Calculated properties

crystal; space group; system; experiment; theory; remark; result
Sm2Pt3Ge5; #72; -; -; DFT-r2SCAN; -; "spectral reflectance R(λ) at 450 nm 50 %; spectral reflectance R(λ) at 550 nm 48 %; spectral reflectance R(λ) at 633 nm 53 %; spectral reflectance R(λ) at 650 nm 54 %"
(11-20) Cu3TeS3Cl surface; #160; half a layer of S termination above Cu, from the bulk band edges; -; DFT-HSE06; -; E_vac − E_VBM 6.02 eV
Ag(O2)F; P21; -; -; r2SCAN+rVV10; -; "mean Bader effective charge QB of Ag 1.00 e; mean Bader effective charge QB of O -0.14 e; mean Bader effective charge QB of F -0.72 e"
Ba3Ni2Al2; Pbcm; -; -; DFT-r2SCAN; -; "Ba 5d PDOS at EF (states/eV/Ba atom) 0.59; Ni 3d PDOS at EF (states/eV/Ni atom) 0.53; Al 3p PDOS at EF (states/eV/Al atom) 0.85"
Ag2ZnSbS4; I-4; -; -; DFT-r2SCAN; -; net magnetic moment μ 0.10 μ_B/atom
orthorhombic ZnSb; -; -; highest zone-centre phonon 195 cm⁻¹ (orthorhombic, single crystal, infrared reflectivity); DFT-r2SCAN; without LO-TO splitting; highest-frequency Γ mode without LO–TO splitting 196 cm^-1
KCuThSe2S; Cmcm; -; -; r2SCAN+rVV10; -; "energy above the hull (EAH) 0.0 meV atom⁻¹; atomization energy per atom 4.90 eV/atom; density ρ 5.62 g cm⁻³; spin-orbit-corrected formation energy per atom -1.582 eV/atom"
ZrTiAu2Ge4; #99; -; -; DFT-r2SCAN; -; density of states at the Fermi level 0.40 per eV per atom
(0 0 1) Y3Au surface; #62; Au termination above Y; -; DFT-r2SCAN; -; vacuum work function 3.43 eV
Y2ZnFe3; #166; -; -; DFT-PBEsol; -; "polycrystalline transverse sound velocity 2.443 km s⁻¹; elastic Debye temperature θD 325.4 K"
ZnBeS2; P-4m2; electrons; -; r2SCAN with spin–orbit coupling; -; max. power factor/τ (Seebeck magnitude ≥ 100 μV/K, T = 300 K) 8.1 ×10¹⁰ W/(m K² s)
InSb(P2O7)2; #33; -; -; DFT-r2SCAN; -; "bulk modulus divided by modulus of rigidity 1.26; vl 5.89 km s⁻¹; speed of sound (transverse waves) 3.66 km s⁻¹; mean acoustic wave velocity 4.03 km s⁻¹; Debye temperature (ΘD) 512 K; theoretical minimum κL 1.3 W/mK"
TaS2 contact to 1L Bi2Te3; -; -; -; r2SCAN+rVV10; -; "rigid work of separation 0.277 J m⁻²; vertical separation dz at the interface 3.34 Å; work function Φ of the contact 6.13 eV; sheet-induced vacuum level shift -0.636 eV"
SnSi2S6; #15; evaluated at temperature T = 300 K; -; DFT-r2SCAN; -; "lattice thermal conductivity κL 2.7 W/mK; lattice thermal conductivity κl in the absence of isotopic disorder 2.7 W/mK; κL at 100 nm grain size 1.7 W/mK; thermal diffusivity of the lattice 1.8 mm²/s; volumetric heat capacity at constant volume 1.46 MJ/(m³ K); heat-capacity-weighted mean anharmonic linewidth relative to frequency (%) 1.4"
CaTiSiO5; #15; -; -; HSE06+D3; -; calculated direct gap Eg^dir 4.90 eV
ordered Mg0.5Zn0.5S; #8; -; -; DFT-r2SCAN; -; "energy above the hull (EAH) 28 meV atom⁻¹; atomization energy per atom 3.57 eV/atom; density ρ 3.03 g cm⁻³"